Values from experiment

- Ta3Sn (A15, Pm-3n, Z = 2): unit cell volume (measured) 146.9 Å³
- TbN (Fm-3m, 8 atoms per cell, diffraction): unit cell volume (measured) 120 Å³
- CuInS2 (chalcopyrite, I-42d, 16 atoms per cell): unit cell volume (measured) 341.3 Å³
- GaAl11O17 (beta alumina, P63/mmc, 58 atoms per cell, ideal formula; beta alumina normally has excess cation): unit cell volume (measured) 617 Å³
- CeRh3B2 (CeCo3B2 type, P6/mmm, 6 atoms per cell): unit cell volume (measured) 80.06 Å³
- AlAsO4 (P3121, Z = 3, 293 K, diffraction): unit cell volume (measured) 245.4 Å³
- RbAlF4 (Pmmn, Z = 4, diffraction): unit cell volume (measured) 324.3 Å³
- NaB(CN)4 (Fd-3m, 80 atoms per cell, X-ray diffraction): unit cell volume (measured) 1593 Å³